## zirconium germanate in I4₁md
DFT (r2SCAN) results
remark: without LO-TO splitting
highest phonon wavenumber at q = 0 (without LO–TO splitting): 830 cm⁻¹
experimental value: ZrGeO4 (I41/a): highest zone-centre phonon = 802 cm⁻¹ (powder, Raman spectroscopy)

## MnSnS₄ in P2/m
r2SCAN+rVV10 results
remark: without LO-TO splitting
highest phonon wavenumber at q = 0 (without LO–TO splitting): 358 cm⁻¹

## AlRuNi₂C in P4/mmm
hybrid DFT (HSE06) results
remark: without LO-TO splitting
highest phonon wavenumber at q = 0 (without LO–TO splitting): 616 cm⁻¹

## YAG (YAG) in Ia3̄d
DFT (r2SCAN) results
remark: without LO-TO splitting
highest phonon wavenumber at q = 0 (without LO–TO splitting): 868 cm⁻¹
experimental value: highest zone-centre phonon = 857 cm⁻¹ (garnet, powder, 300 K, Raman spectroscopy)

## Ag₂ZnSnTe₄ in I4̄2m
PET-MAD-S 1.6 (machine-learned potential) results
remark: without LO-TO splitting
highest phonon wavenumber at q = 0 (without LO–TO splitting): 188 cm⁻¹

## HfTi₂S₆ in P3̄1m, ε_biax = -1% in the (0001) plane
PET-MAD-S 1.6+D3(BJ) (machine-learned potential) results
remark: without LO-TO splitting
highest phonon wavenumber at q = 0 (without LO–TO splitting): 384 cm⁻¹

## Sc₃O in P6₃22
DFT (r2SCAN) results
remark: has imaginary modes; without LO-TO splitting
highest phonon wavenumber at q = 0 (without LO–TO splitting): 366 cm⁻¹

## C₂H₁₀N₂OTe₃W in P2₁/c
rVV10 results
remark: without LO-TO splitting
highest phonon wavenumber at q = 0 (without LO–TO splitting): 3144 cm⁻¹

## Lu₃AlO₆ in Cmc2₁
DFT (r2SCAN) results
remark: without LO-TO splitting
highest phonon wavenumber at q = 0 (without LO–TO splitting): 768 cm⁻¹

## TlIrBr₆ in C2/m
r2SCAN+rVV10 results
remark: without LO-TO splitting
highest phonon wavenumber at q = 0 (without LO–TO splitting): 223 cm⁻¹

## zinc-blende beryllium telluride
DFT-PBEsol results
remark: without LO-TO splitting
highest phonon wavenumber at q = 0 (without LO–TO splitting): 472 cm⁻¹
experimental value: BeTe (F-43m): highest zone-centre phonon = 461 cm⁻¹ (film, Raman scattering)

## AlCrSbO₆ in P4₂nm
r2SCAN+U results
remark: without LO-TO splitting
highest phonon wavenumber at q = 0 (without LO–TO splitting): 808 cm⁻¹

## WTe₂F in R3̄m
PET-OMat-S (machine-learned potential) results
remark: without LO-TO splitting
highest phonon wavenumber at q = 0 (without LO–TO splitting): 188 cm⁻¹

## calcium scandate in Pnma
DFT (r2SCAN) results
remark: without LO-TO splitting
highest phonon wavenumber at q = 0 (without LO–TO splitting): 692 cm⁻¹

## Cu3Au2Sn in C2/m, -3% biaxial strain in the (010) plane, other dimensions held
DFT-PBEsol results
remark: without LO-TO splitting
highest phonon wavenumber at q = 0 (without LO–TO splitting): 222 cm⁻¹

## Cu3AsS4 in P-43m, +0.8% biaxial strain in the (001) plane
DFT (r2SCAN) results
remark: without LO-TO splitting
highest phonon wavenumber at q = 0 (without LO–TO splitting): 323 cm⁻¹